Calculated properties

1. (100)-oriented BaAg$_{2}$Al$_{2}$ surface in I4/mmm, tetragonal, film thickness 8.9 Å: mBEEF (remark: doubtful: it includes the strain energy of another functional's geometry) γ$_{surf}$ 0.8 J/m^2
2. KHSO$_{5}$·H$_{2}$O in C2/c, monoclinic: r2SCAN+rVV10 electron effective mass 5.70 m_0
3. NiCoMnF$_{6}$ in P4$_{2}$nm, tetragonal: r2SCAN+U shifted to the HSE06 gap RI (long-wavelength limit) 1.53, high-frequency dielectric constant ε$_{∞}$ 2.34, RI at 589 nm 1.54, static electronic birefringence 0.019, birefringence value (Δn) at λ = 589 nm 0.018, Abbe's number 62
4. Co$_{5}$Ge$_{7}$ in I4mm, tetragonal: DFT (r2SCAN) ρλ product along the least favorable axis 47.4 ×10⁻¹⁶ Ω m²
5. C$_{32}$H$_{34}$N$_{2}$O$_{2}$S$_{2}$ in P$\bar{1}$, triclinic, pressure: 1.5 GPa: rVV10 (remark: doubtful: the cell isn't fully relaxed) directional harmonic mean hole mass ⟨1/m$_{h}$*⟩⁻¹ 8.530 m_0
6. KPb$_{4}$S$_{5}$ in C2/m, monoclinic: r2SCAN+rVV10 density 6.54 g/cc, energy above the convex hull of competing phases 26 meV atom⁻¹, cohesive energy 3.61 eV atom⁻¹, total DOS at the Fermi energy 0.47 per eV per atom
7. filled skutterudite LaRu$_{4}$Sb$_{12}$: AM05 B$_{0}$ 106 GPa; vs observed: bulk modulus 98 GPa
8. (0001)-oriented Ca$_{5}$P$_{3}$ surface in P6$_{3}$/mcm, hexagonal: r2SCAN+rVV10 γ$_{surf}$ 0.8 J/m^2
9. CaRh$_{2}$P$_{2}$ in P3$_{2}$21, trigonal: DFT (r2SCAN) mean Bader basin volume V$_{Bader}$ of Ca 13.7 Å3, mean Bader basin volume V$_{Bader}$ of Rh 19.1 Å3, mean Bader basin volume V$_{Bader}$ of P 18.1 Å3
10. Sc$_{5}$InGa$_{2}$ in I4/mcm, tetragonal: DFT (r2SCAN) intraband plasma frequency 1.90 eV, rms band velocity at the Fermi level 2.42 ×10⁵ m/s, ρ·λ 34.7 ×10⁻¹⁶ Ω m², minimum plasma frequency 1.28 eV, largest intraband plasma frequency 2.15 eV, ρ × λ (best axis) 27.5 ×10⁻¹⁶ Ω m²
11. amorphous Si4O5N2, C on O's site, mean over sites: hybrid DFT (HSE06) (remark: this method missed its lab check in oxides; a learned potential made the glass; HSE06 spreads holes too much in silica; only 3 of 6 sites gave a value) vertical (Franck–Condon) 0 → +1 transition level above the VBM -0.26 eV, E$_{CBM}$ − ε$_{vert}$(0→+1) 5.92 eV
12. amorphous SiO$_{2}$-ZnO-Al$_{2}$O$_{3}$ (molar ratio 56.8:29.5:13.6): r2SCAN with HSE06's shift (remark: a learned potential made the glass) calculated Tauc bandgap E$_{g}$ 4.662 eV, refractive index at a wavelength of 633 nm 1.622
13. Cs3Ag2PdF9 in P-3m1: DFT (r2SCAN) electron effective mass 0.94 m_0
14. CaPt$_{3}$P in P4/nmm, tetragonal: PBEsol + spin-orbit coupling Drude plasma energy 3.5 eV, rms Fermi velocity √⟨v_F²⟩ 0.42 ×10⁶ m/s, logarithmic average phonon frequency ω$_{log}$ 10 meV, ħω̄_2 14 meV, λ⟨ω²⟩ 160 meV², phonon energy ħω where cumulative λ(ω) reaches λ/2 9.0 meV
15. Cu$_{12}$Al$_{3}$Si in P4/mmm, tetragonal: DFT (r2SCAN) B$_{0}$ 155 GPa
16. Y$_{6}$Ag$_{5}$Sn in Immm, orthorhombic: DFT (r2SCAN) formation energy per atom -0.4 eV atom⁻¹
17. Rb$_{2}$K$_{3}$TlF$_{6}$ in C2/m, monoclinic: DFT (r2SCAN) electron DOS effective mass 6.1 m_0, effective DOS N$_{c}$ (T = 300 K) 3.7e+20 per cm³, E$_{CB2}$ − E$_{CB1}$ 1.32 eV, hole effective mass m$_{p}$* 5.7 m_0, hole density-of-states effective mass 7.5 m_0, valence band effective density of states N$_{v}$ at room temperature 5.2e+20 per cm³
18. CuRhSnS$_{4}$ in Imma, orthorhombic: r2SCAN + spin-orbit coupling (remark: The undoped crystal's own electrons and holes change the coefficient by 10 μV/K or more up to 10¹⁸ per cm³ at 600 K and up to 10¹⁹ at 900 K, and the second set's often at heavier doping and lower temperature too. Those values, of which some even have their sign reversed, hang on the gap, and on giving electrons and holes the same relaxation time. r2SCAN usually makes a gap too narrow. HSE06 gives these bands a gap of 1.55 eV) 600 K thermoelectric power (TEP) without doping -410 μV K⁻¹, 900 K thermoelectric power (TEP) without doping -356 μV K⁻¹
19. NiPtCuGa in Pmmm, orthorhombic: DFT (r2SCAN) resistivity ρ$_{a}$ at room temperature 9.4 μΩ·cm, electrical resistivity along the b axis at room temperature 16 μΩ·cm, electrical resistivity along the c axis at room temperature 12 μΩ·cm
20. AgFeMo2O8 in P2/c: r2SCAN+U shear elastic modulus 39 GPa, Young's modulus 105 GPa
21. Ba$_{2}$Ru$_{3}$O$_{8}$ in C2/m, monoclinic: DFT (r2SCAN) largest atomic magnetic moment 1.01 Bohr magnetons, saturation magnetic polarisation J$_{s}$ 0.00 T
22. film of amorphous BeHfO$_{3}$ on gallium nitride: dielectric-dependent PBE0 (remark: a learned potential made the glass) calculated electronic band gap of the insulating layer 6.545 eV
23. pure-silica chabazite (SiO2) in R-3m: hybrid DFT (HSE06) calculated E$_{g}$ (direct) 7.55 eV, calculated SOC-corrected band gap 7.55 eV; vs observed: SiO2 (P42/mnm): optical gap 8.75 eV (single crystal, 290 K, optical absorption threshold); SiO2 (phase not stated): band gap 9.0 eV (indirect)
24. Zn$_{2}$OS in P3, trigonal: r2SCAN+rVV10 net magnetization 0.0 μ_B/atom
25. Hf$_{5}$Ge$_{3}$ in P6$_{3}$/mcm, hexagonal: PBEsol + spin-orbit coupling Drude plasma energy 2.9 eV, rms Fermi velocity √⟨v_F²⟩ 0.40 ×10⁶ m/s, spin-summed density of states at the Fermi energy 0.37 per eV per atom, electron-phonon interaction constant λ$_{el}$-ph 0.25, transport e-ph coupling strength (λ$_{tr}$) 0.27, phonon energy at which the cumulative transport electron-phonon coupling reaches half its total 13 meV
26. ZrZnGa$_{2}$ in P4/mmm, tetragonal: DFT (r2SCAN) mean atomic volume 17 A^3/atom
27. Na$_{3}$Os$_{2}$Sb$_{5}$ in P1, triclinic: DFT (r2SCAN) density 7.17 g/cc, energy above the convex hull of competing phases 285 meV atom⁻¹, cohesive energy 3.23 eV atom⁻¹, total DOS at the Fermi energy 0.37 per eV per atom
28. Ca4Pd2Al3 in C2/m: DFT (r2SCAN) mean atomic volume 25 A^3/atom
29. K$_{5}$Se$_{3}$ in I4/m, tetragonal: r2SCAN+rVV10 shifted to the HSE06 gap RI (long-wavelength limit) 1.93, high-frequency dielectric constant ε$_{∞}$ 3.73, RI at 589 nm 2.01, static electronic birefringence 0.129, birefringence value (Δn) at λ = 589 nm 0.184, direct absorption edge (α = 1 μm⁻¹) 3.59 eV
30. Sr$_{2}$Hf$_{7}$O$_{16}$ in R$\bar{3}$, rhombohedral: DFT (r2SCAN) electron effective mass in the ab plane 2.2 m_0, electron effective mass along [001] 9.2 m_0
31. GaAs$_{1-x}$Sb$_{x}$ (x = 0.8125)/In$_{x}$Al$_{1-x}$As (x = 0.6875) (substrate: GaSb(001)): HSE06 + spin-orbit coupling barrier height for electrons going from GaAs$_{0.1875}$Sb$_{0.8125}$ to In$_{0.6875}$Al$_{0.3125}$As -0.243 eV, barrier height for holes going from GaAs$_{0.1875}$Sb$_{0.8125}$ to In$_{0.6875}$Al$_{0.3125}$As 0.576 eV, calculated E$_{g}$(GaAs$_{0.1875}$Sb$_{0.8125}$) 0.371 eV, calculated E$_{g}$(In$_{0.6875}$Al$_{0.3125}$As) 0.704 eV
32. (211)-oriented Nb$_{6}$Si$_{5}$ surface in Ibam, orthorhombic: DFT (r2SCAN) γ$_{surf}$ 2.3 J/m^2